Young's modulus: theory against experiment

Ge-I. Calculations give 134 GPa with hybrid DFT (HSE06), 131.9 GPa with DFT (r2SCAN) and 136 GPa with PBE0. In the lab it is 138 GPa, 132 GPa, 130 GPa and 133 GPa (single crystal, 298 K, whisker, along its axis).

arcanite (K2SO4). Calculations give 32.7 GPa with DFT (PBE), 53.6 GPa with DFT-LDA and 36.2 GPa with PBE0. Measurements give 44.1 GPa.

chalcopyrite CdSnAs2 (I-42d). Calculations give 57.33 GPa with DFT (PBE), 67.8 GPa with DFT-LDA and 62.38 GPa with DFT (PBEsol). In the lab it is 75 GPa and 75.3 GPa.

HgTe (F-43m). Calculations give 37 GPa with DFT (r2SCAN), 38.01 GPa with DFT (PBEsol) and 40.72 GPa with DFT-LDA. Experiment gives 39.4 GPa (290 K, Hill average from single-crystal stiffnesses).

rock-salt VC (Fm-3m). Calculations give 555 GPa with DFT (r2SCAN), 518.2 GPa with DFT (PBE) and 554.3 GPa with DFT (PBEsol). Measurements give 430 GPa (cubic), 434 GPa (B1), 422 GPa and 421.69 GPa (293 K).

Ta (Im-3m). Calculations give 177.1 GPa with DFT (PBE), 190 GPa with DFT-LDA and 189.8 GPa with DFT (PBEsol). Experiment gives 186 GPa (bulk).

epsilon-Ag3Sn (Pmmn). Calculations give 82 GPa with DFT (PBEsol), 73 GPa with hybrid DFT (HSE06) and 72 GPa with DFT (r2SCAN). In the lab it is 75 GPa (nanoindentation) and 99 GPa (296 K).

epsilon-Cu3Sn (Pmmn). Calculations give 121 GPa with DFT (r2SCAN), 123 GPa with DFT (PBEsol) and 96.01 GPa with MACE-MPA-0 (machine-learned potential). Experiment gives 108.3 GPa (293 K, static compression test) and 123.2 GPa (ultrasonic pulse-echo).

cubic UO2. Calculations give 273 GPa with DFT-LDA, 255 GPa with DFT (PBEsol) and 229 GPa with DFT (PBE). Measurements give 219.3 GPa, 180 GPa (ceramic, sintered, 3-10% porosity) and 200 GPa.

α-Pr. Calculations give 41 GPa with DFT (r2SCAN). Measurements give 38 GPa, 37 GPa (polycrystal, 298 K) and 37.3 GPa (4-layer polytype, CRC handbook value).

dolomite CaMg(CO3)2 (R-3). Calculations give 111 GPa with DFT (PBE), 123 GPa with DFT (r2SCAN) and 121 GPa with hybrid DFT (HSE06). Experiment gives 116.6 GPa (dolomite).

SrRuO3 (Pnma). Calculations give 202 GPa with DFT (PBEsol) and 205 GPa with DFT (r2SCAN). In the lab it is 161 GPa (sound velocities).